Simulation summary

| compound | symmetry | case | theory | remark | result | experiment |
|---|---|---|---|---|---|---|
| zinc-blende GaN | - | Sn<sub>Ga</sub>, defect formation energy minimized over growth conditions | r²SCAN with HSE06 band edges | further charges may be stable | formation energy at the VBM for charge state +1 -0.23 eV; formation energy at the VBM for charge state 0 2.75 eV | - |
| Eu<sub>3</sub>GaO<sub>6</sub> | Cmc2<sub>1</sub> | - | r2SCAN meta-GGA | - | conduction-band effective mass 42.00 m₀ | - |
| Ni5PdSbTe2 | I4mm | - | r2SCAN meta-GGA | - | EFG tensor eigenvalue V<sub>zz</sub> for Pd -4.82 ×10²¹ V/m²; EFG asymmetry parameter η at the Pd site 0.00; absolute value of the nuclear quadrupole coupling constant of palladium 76.9 MHz; highest ν<sub>NQR</sub>(Pd) 23.1 MHz; EFG tensor eigenvalue V<sub>zz</sub> for Sb -3.75 ×10²¹ V/m²; EFG asymmetry parameter η at the Sb site 0.00 | - |
| MnPt<sub>5</sub> | Cmmm | +2% (010) biaxial strain, out-of-plane dimension fixed | r²SCAN+rVV10 | - | near-Fermi-level density of states (DOS, window half-width ≈ 0.2 eV) 0.811 states/eV per atom; degree of spin polarisation around E<sub>F</sub> 20.56 %; largest single-site spin moment (m<sub>max</sub>) 4.225 μ_B | - |
| Ge<sub>2</sub>La<sub>2</sub>Si | C2/m | - | r2SCAN meta-GGA | - | plasma frequency ω<sub>p</sub> 3.08 eV; rms band velocity at the Fermi level 4.45 ×10⁵ m/s; resistivity–mean free path product (ρλ) 25.6 ×10⁻¹⁶ Ω m²; lowest plasma frequency ω<sub>p</sub> 2.07 eV; maximum plasma frequency 3.83 eV; product of resistivity and electron mean free path along the most favourable axis 20.3 ×10⁻¹⁶ Ω m² | - |
| GaLaTe<sub>2</sub>(010) surface | Cmcm | - | r²SCAN+rVV10 | - | γ<sub>surf</sub> 0.5 J/m^2 | - |
| Rb2PuF6 | P-3m1 | - | HSE06 hybrid DFT | - | calculated E<sub>gap</sub> 4.0 eV | - |
| GaMgPd<sub>4</sub>Zn<sub>2</sub> | P4/mmm | - | MACE-MPA-0 (machine-learned potential) | - | wavenumber of the lowest-lying optical phonon at the Brillouin zone centre (negative if imaginary) 84.39 1/cm | - |
| BeSiS3 | P42/mcm | temperature: 300 | r2SCAN meta-GGA | - | r2SCAN BTE lattice thermal conductivity along c at room temperature 20.11 W/mK | - |
| BaZn3Sn4O12 | Im-3 | La on Ba's site | r²SCAN with HSE06 band edges | further charges may be stable; Its formation energy is below zero at every Fermi level, so either the crystal takes up this defect in bulk, or a competing phase that would limit it isn't listed | donor level (+1/0) above E<sub>v</sub> 2.95 eV; donor level (+1/0) below E<sub>c</sub> 0.01 eV | - |
| CaRhIrSi2 | I-4m2 | - | r2SCAN meta-GGA | - | absorption cross section per particle volume (C<sub>abs</sub>/V) for a small sphere immersed in water, 400 to 700 nm 20 μm²/μm³; absorption cross section per particle volume (C<sub>abs</sub>/V) for a small sphere immersed in water, 700 to 1350 nm 6.0 μm²/μm³ | - |
| R-3m Pt2Te3(0001) on P-3m1 SnSe2(0001) | - | - | r²SCAN+rVV10 | - | d<sub>min</sub> (film–substrate) 3.73 Å; interface dipole potential -1.04 eV | - |
| AsGa<sub>2</sub>Pt<sub>3</sub> | Cmcm | - | r2SCAN meta-GGA | - | number of 4s electrons per arsenic atom in filled states 1.7; occupied As 4s band centre relative to E<sub>F</sub> -11.77 eV; number of 4p electrons per arsenic atom in filled states 3.4; occupied As 4p band centre relative to E<sub>F</sub> -4.65 eV | - |
| C<sub>30</sub>H<sub>28</sub>N<sub>2</sub>O<sub>4</sub>S<sub>4</sub> | P-1 | - | r²SCAN+rVV10 shifted to the HSE06 gap | - | calculated absorption onset energy minus bandgap 0.08 eV; direct absorption onset at α = 10 μm⁻¹ 1.87 eV; maximum theoretical PV efficiency for a 0.5-micrometer-thick absorber (direct absorption only) 20.5 % | - |
| Cl<sub>2</sub>Cs<sub>3</sub>F<sub>6</sub>Re | C2/m | - | r2SCAN meta-GGA | - | μ_0M_s 0.076 T | - |
| PaSb<sub>2</sub> | P4/nmm | - | r²SCAN+rVV10 | - | calculated density 9.72 g cm⁻³; formation energy with respect to competing phases -122 meV per atom; cohesive energy 4.78 eV/atom; total DOS at the Fermi energy 0.78 per eV per atom | - |
| Ba6Sc2Al4O15 | P2/c | - | r2SCAN meta-GGA | - | rms atomic displacement of barium per Cartesian direction at 298 K 0.083 Å; rms atomic displacement of scandium per Cartesian direction at 298 K 0.078 Å; rms atomic displacement of aluminum per Cartesian direction at 298 K 0.064 Å; rms atomic displacement of oxygen per Cartesian direction at 298 K 0.093 Å | - |
| Au<sub>2</sub>Ti | I4/mmm | - | r2SCAN meta-GGA | - | calculated E<sub>gap</sub> 0.0 eV | - |
| Al<sub>2</sub>O<sub>5</sub>Si | Pbam | - | r2SCAN meta-GGA | - | shear modulus μ 92 GPa; Young's modulus 235 GPa | Al2O5Si (sillimanite, Pnma): shear modulus 91.5 GPa (single crystal, 298 K, isotropic average), Young's modulus 235.9 GPa |
| Bi<sub>2</sub>CaO<sub>6</sub>Pd | R3 | - | r2SCAN meta-GGA | - | formation energy per atom -1.4 eV/atom | - |
| ε-OTi | - | Cr<sub>Ti</sub> (3-fold site), 1 out of 18 | HSE06 hybrid DFT | - | substitutional energy 2.9 eV | - |
| HfRa<sub>2</sub>Se<sub>4</sub> | I4/mmm | - | r²SCAN+rVV10 | - | DOS effective mass m<sub>d</sub>* of the conduction band 0.85 m₀; conduction band effective density of states N<sub>c</sub> at room temperature 2e+19 per cm³; energy separation between the two lowest conduction bands 0.87 eV; effective hole mass 0.85 m₀; hole density-of-states effective mass 2.8 m₀; effective density of states at the valence band edge at room temperature 1.2e+20 per cm³ | - |
| Au<sub>2</sub>MoO<sub>4</sub> | Fd-3m | - | PET-OMAD-S (machine-learned potential) | - | wavenumber of the lowest-lying optical phonon at the Brillouin zone centre (negative if imaginary) -142.4 1/cm | - |
| ordered Ga<sub>0.5</sub>Al<sub>0.5</sub>O | R-3m | -2.4% uniaxial strain parallel to [1-100] | HSE06 hybrid DFT | - | wavenumber of the lowest-lying optical phonon at the Brillouin zone centre (negative if imaginary) 119.8 1/cm | - |
| BaCeP<sub>2</sub> | R-3m | - | r²SCAN+rVV10 | - | valence-band separation E<sub>v1</sub> − E<sub>v2</sub> 0.00 eV | - |
| FFeO<sub>3</sub>Te | P2<sub>1</sub>/c | - | r2SCAN meta-GGA | not the ground state | largest single-site spin moment (m<sub>max</sub>) 4.050 μ_B | - |
| Ba<sub>8</sub>IrPdPt<sub>2</sub> | Cmmm | - | r2SCAN meta-GGA | - | ρ × λ (worst axis) 62.2 ×10⁻¹⁶ Ω m² | - |
| Mg<sub>5</sub>Sc<sub>7</sub> | Cm | - | r2SCAN meta-GGA | - | highest spin moment in any atom-centred sphere 0.50 μ_B | - |
| InSbSn<sub>3</sub>(110) surface | Imma | - | r²SCAN+rVV10 | perhaps lowered by a distortion | γ<sub>surf</sub> 0.6 J/m^2 | - |
| HfSiO4 | I41/amd | - | r2SCAN meta-GGA | - | absolute ratio of negative- to positive-Grüneisen mode contributions to thermal expansion at room temperature, calculated with r²SCAN 14 %; α<sub>V</sub>/3 at room temperature (r2SCAN, full QHA) 2.9 10⁻⁶/K; highest linear thermal expansivity over all directions at room temperature from r2SCAN 4.3 10⁻⁶/K; r²SCAN coefficient of thermal expansion along the direction of lowest expansion at room temperature 2.1 10⁻⁶/K; lowest axial thermal expansivity at room temperature from DFT with the r2SCAN functional 2.1 10⁻⁶/K | linear thermal expansion coefficient 2.77 10⁻⁶/K (polycrystal, 298 K, high-temperature XRD) |
| CsRb2Ag2Cl7 | I4/mmm | - | r²SCAN+rVV10 | - | number of 3p electrons per chlorine atom in filled states 5.6; occupied Cl 3p band centre relative to E<sub>F</sub> -2.22 eV | - |
| CPV<sub>3</sub> | Cmcm | - | r2SCAN meta-GGA | - | P rms displacement from equilibrium along a, ⟨u_a²⟩^(1/2), at 298 K 0.054 Å; P rms displacement from equilibrium along b, ⟨u_b²⟩^(1/2), at 298 K 0.068 Å; √⟨u_c²⟩ of P at 298 K 0.061 Å | - |